Calculated properties

BaSrZn2In2 (P-3m1)
functional: r2SCAN
occupation n_5p per Ba atom: 6.0
EF-referenced center of mass of the occupied Ba 5p partial DOS: -14.04 eV
occupation n_3d per Zn atom: 10
EF-referenced center of mass of the occupied Zn 3d partial DOS: -7.16 eV
occupation n_5s per In atom: 1.6
EF-referenced center of mass of the occupied In 5s partial DOS: -5.30 eV

TlNiCrCl6 (P312)
functional: r2SCAN+U+rVV10
site-averaged Ni spin moment (incl. induced contributions): 2 μB
site-averaged Cr spin moment (incl. induced contributions): 3 μB

FePd3 (R-3m)
functional: r2SCAN
first-neighbor distance r(Fe–Pd): 2.60 Å
NN Pd–Pd separation: 2.76 Å

AuAlSe2 (P4_2/m)
functional: PBEsol
hole effective mass (harmonic mean over directions): 0.583 m_e
shear modulus (VRH average): 7.04 GPa
E_VRH: 18.20 GPa
elastic stiffness c11: 17.67 GPa
elastic stiffness c12: 10.34 GPa

CaBiPuO6 (P-31c)
functional: r2SCAN shifted to the HSE06 gap
n(E ⊥ c) at 589 nm: 2.68
refractive index along the c axis at 589 nm: 2.23

Sr2Pd3In5 (Cmc2_1)
functional: r2SCAN
plasma frequency: 3.44 eV
rms band velocity at the Fermi level: 4.58 ×10⁵ m/s
product of electrical resistivity ρ and carrier mean free path λ: 20.4 ×10⁻¹⁶ Ω m²
min. plasma freq.: 2.32 eV
maximum plasma frequency: 4.41 eV
resistivity × MFP along the best axis: 12.8 ×10⁻¹⁶ Ω m²

Ba3CaGe2O8 (P-3m1), electrons
functional: r2SCAN with spin–orbit coupling
thermopower S with 1e+18 carriers/cm³ at 300 K: -381 uV/K
thermopower S with 1e+19 carriers/cm³ at 300 K: -193 uV/K
thermopower S with 1e+20 carriers/cm³ at 300 K: -58 uV/K

Si2(CN2)N2 (Aea2), point defect Ti_{i}
functional: HSE06
emission bandwidth at 300 K for electron capture by a center of charge +1: 0.81 eV

CuAu-I-type GaSb0.5As0.5, temp. 600 K
functional: r2SCAN+rVV10
cubic-to-harmonic force ratio in percent at classical thermal displacements: 24
percentage contribution of four-phonon processes to the scattering of heat-carrying phonons: 22
tunnelling contribution as a percentage of thermal conductivity: 1

InB3N3P (Amm2)
functional: r2SCAN
remark: doubtful
reflectance at 589 nm: 30.47 %
refractive index at a wavelength of 589 nm: 2.441

Zr2Al5Si (P2_1/m)
functional: r2SCAN
total magnetic moment per atom: 0.00 Bohr magnetons per atom

AgV2Te4 (I4_1/amd)
functional: r2SCAN with spin–orbit coupling
magnetic anisotropy constant K: -0.31 MJ/m³
MCA energy: -0.18 meV per magnetic atom
spin magnetisation: 0.22 T

Sc2ZrPt3 (Cmmm)
functional: r2SCAN
main component Vzz of the EFG tensor at Sc: 0.37 ×10²¹ V/m²
scandium electric field gradient (EFG) asymmetry parameter: 0.64
modulus of the scandium nuclear quadrupole coupling e²Qq/h: 1.99 MHz
highest-frequency Sc NQR line: 0.409 MHz
main component Vzz of the EFG tensor at Zr: -1.13 ×10²¹ V/m²
zirconium electric field gradient (EFG) asymmetry parameter: 0.93

pentatantalum trisilicide (Fmmm), point defect Zn_{Si} (9-fold site), substitution level 1/12
functional: HSE06
N(E) within ~0.4 eV of EF: 0.239 states/eV per atom

CsKNa2Li12Si4O16 (I4/m), conduction electrons
functional: HSE06 with spin–orbit coupling
peak thermoelectric power factor per relaxation time at 300 K: 3.0 ×10¹⁰ W/(m K² s)
peak thermoelectric power factor per relaxation time at 600 K: 8.3 ×10¹⁰ W/(m K² s)
peak thermoelectric power factor per relaxation time at 900 K: 15 ×10¹⁰ W/(m K² s)

HfAs2O7 (P21/c), F on O's site, site 4e at 0.46 0.07 0.36, in the growth that favours it most
functional: r2SCAN with HSE06 band edges
defect formation energy of the +1 charge state for EF at the valence band edge: -1.97 eV
defect formation energy of the 0 charge state for EF at the valence band edge: 1.82 eV
defect formation energy of the -1 charge state for EF at the valence band edge: 4.47 eV

Ni8Si2P (C2/m)
functional: r2SCAN
E_form: -0.43 eV atom⁻¹

boron nitride (F-43m)
functional: MS2
remark: without LO-TO splitting
ω_max(Γ): 1085 1/cm
measured: highest zone-centre phonon = 1056 cm⁻¹ (zinc blende (cubic), Raman scattering)

CoRuAu2 (I-4m2)
functional: HSE12s
remark: without LO-TO splitting
ω_max(Γ): 178 1/cm

LiSrWF8 (I-4)
functional: r2SCAN+U
total magnetic moment per atom: 0.09 Bohr magnetons per atom

YNiSb (P6_3/mmc)
functional: r2SCAN
mean interband ε″ (800–2500 nm): 22

Ni3Sn-type La3Al(10-10) (P6_3/mmc), terminated by 2 La, with Al beneath
functional: r2SCAN
γ_surf: 0.79 J m⁻²

TaNb3CN3 (P3m1)
functional: SevenNet-0 (machine-learned potential)
elastic stiffness c44: 14.07 GPa
Poisson's ratio (Hill): 0.444
longitudinal wave velocity of the polycrystalline aggregate: 5.694 km/s
S-wave velocity of the polycrystalline material: 1.814 km/s
Debye characteristic temperature from elastic data: 257.3 K

MgTiO(BO3) (P2_1/c)
functional: r2SCAN+U
energy above hull (E_hull): 0.0 meV atom⁻¹
ρ_calc: 3.52 g/cm^3